Calculated properties

Within DFT (r2SCAN), Fe3GeH (Pm-3m) is found to have a formation enthalpy of 0.00 eV atom⁻¹.
Within r2SCAN+U, potassium ferrite (KFeO2) (Immm) is found to have a largest local moment of 3.69 μB, a Js of 0.00 T and an energy by which FM order is favored over the best competing order of -176 meV per magnetic atom. Experimentally, KFeO2 (Pbca) has an ordered moment of 3.91 μB (for Fe).
Within LDA (VWN), ordered AlSb0.75P0.25 (P-43m) is found to have a calculated band gap Eg of 0.76 eV.
Within r2SCAN+U+rVV10, CaCoSi2O6 pyroxene is found to have a largest local moment of 2.63 μB, a Js of 0.00 T and an energy by which FM order is favored over the best competing order of -2 meV per magnetic atom. In experiments on it, the ordered moment is 3.3 μB (for Co, give or take 0.15, by neutron diffraction, on a powder).
Within DFT (r2SCAN), PbThF6 (P321) is found to have a crystal density of 7.96 g/cm³, a decomposition energy ΔEd (compound minus competing phases) of 11 meV atom⁻¹ and a cohesive energy per atom of 5.48 eV atom⁻¹.
Within DFT (r2SCAN), ordered AlAs0.5Sb0.5 (P-4m2) is found to have an effective mass of electrons of 0.18 mₑ.
sodium hexafluoroplumbate (Na2PbF6) (P-31m) was studied in hybrid DFT (HSE06), where its calculated band gap Eg equals 5.35 eV.
Within MEAM (force field), Al (Fm-3m) (-1% biaxial strain in the (110) plane) is found to have a strain energy per atom of 1.252 meV atom⁻¹ and an average in-plane stress (σxx + σyy)/2 (tensile > 0) of -1.218 GPa.
Within DFT (r2SCAN), CsZnAlF6 (Imma) is found to have a crystal density of 4.34 g/cm³, a decomposition energy ΔEd (compound minus competing phases) of -39 meV atom⁻¹ and a cohesive energy per atom of 4.56 eV atom⁻¹.
Within r2SCAN+rVV10, ordered AlOBr0.5Cl0.5 (Pmm2) is found to have a bulk modulus of 54 GPa.
Within linear response in PBEsol, La2RhIn8 (P4/mmm) is found to have a total EPC strength of 0.32.
Within DFT (r2SCAN), Sr2CuTaO6 (I4/m) is found to have a crystal density of 6.87 g/cm³, a decomposition energy ΔEd (compound minus competing phases) of 60 meV atom⁻¹ and a cohesive energy per atom of 5.85 eV atom⁻¹.